Formula; Space group; Case; Functional; Remark; Result; experiment
Te45Ge28S17Se10 glass; -; -; r2SCAN+rVV10; a learned potential made the glass; "dielectric constant (electronic part) 10.9; static dielectric constant (electronic + ionic) 18.8"; -
K2TiP2; Ibam; -; r2SCAN+rVV10; -; "stiffness matrix element C11 39.0 GPa; stiffness matrix element C12 22.5 GPa; stiffness matrix element C13 15.1 GPa; stiffness matrix element C22 48.3 GPa; stiffness matrix element C23 9.7 GPa; stiffness matrix element C33 83.8 GPa"; -
Ag5(BF4)2F4; P-1; -; r2SCAN meta-GGA; -; "average Bader volume per Ag atom 18.1 Å³; average Bader volume per B atom 1.0 Å³; average Bader volume per F atom 13.0 Å³"; -
Pb4S3Se; P4/mmm; -; r2SCAN0; -; calculated E_g^dir 1.539 eV; -
In2O3-Ga2O3-Al2O3 glass (molar ratio 67:17:16); -; -; r2SCAN+rVV10; a learned potential made the glass; "c_v (harmonic, 100 K) 0.173 kJ/(kg K); c_v (harmonic, 150 K) 0.257 kJ/(kg K); c_v (harmonic, 200 K) 0.322 kJ/(kg K); c_v (harmonic, 250 K) 0.370 kJ/(kg K); c_v (harmonic, 300 K) 0.406 kJ/(kg K); c_v (harmonic, 400 K) 0.451 kJ/(kg K)"; -
AgC2N3; Pnma; -; r2SCAN+rVV10; -; "hole effective mass along the a axis 1.4 mₑ; hole eff. mass (c direction) 3.9 mₑ; hole effective mass along [010] 5.6 mₑ"; -
K2SmMoO4(PO4); Ibca; -; r2SCAN meta-GGA; -; electron effective mass m* 6.60 mₑ; -
MgCd2O3; P-3m1; -; r2SCAN meta-GGA; -; "average on-site harmonic force constant for magnesium 126 N/m; average on-site harmonic force constant for cadmium 149 N/m; average on-site harmonic force constant for oxygen 129 N/m"; -
(1-10) Mn13Ge2 surface; P-1; -; r2SCAN meta-GGA; -; WF 3.6 eV; -
beta-Ga2O3; C2/m; -1% biaxial strain in the (001) plane; DFT-LDA; -; cell volume per atom 10 A^3/atom; unstrained Ga2O3 (C2/m): volume 10.44 Å³/atom (273 K, diffraction)
Hf2RuPdBi2; I-42d; -; r2SCAN meta-GGA; -; "NN Hf–Ru separation 2.74 Å; NN Ru–Bi separation 2.77 Å; NN Pd–Bi separation 2.78 Å"; -
TiTaC; R3m; Hf-on-Ta substitution (site 1 of 2), 1 in 8; r2SCAN meta-GGA; -; "a 6.136 Å; c lattice constant 15.04 Å; doped-site bond distance d_avg, averaged over the 3 nearest neighbours 2.260 Å; atomic volume change ΔΩ/Ω_0 1.194 %"; -
AuCu3-type ScIn3; Pm-3m; -; r2SCAN meta-GGA; -; "scattering efficiency of the most intense Raman band 0 ×10⁻⁹ per cm per sr; Raman scattering efficiency integrated over the whole spectrum 0 ×10⁻⁹ per cm per sr"; -
SrAl2O4; Fd-3m; -; MACE-MPA-0 (machine-learned potential); without LO-TO splitting; maximum zone-center phonon frequency (no LO-TO splitting) 745 cm^-1; -
ThSbTe; P4/nmm; -; r2SCAN+rVV10; -; "antimony 5p band centre (filled states only, Fermi level at zero) -3.45 eV; n(Te 5s) per atom summed over filled states 1.7; tellurium 5s band centre (filled states only, Fermi level at zero) -12.24 eV; n(Te 5p) per atom summed over filled states 4.4; tellurium 5p band centre (filled states only, Fermi level at zero) -3.93 eV"; -
BaIn3Ga; I4mm; -; r2SCAN meta-GGA; -; "stiffness matrix element C11 65.6 GPa; stiffness matrix element C12 32.6 GPa; stiffness matrix element C13 27.4 GPa; stiffness matrix element C33 81.3 GPa; stiffness matrix element C44 26.9 GPa; stiffness matrix element C66 25.7 GPa"; -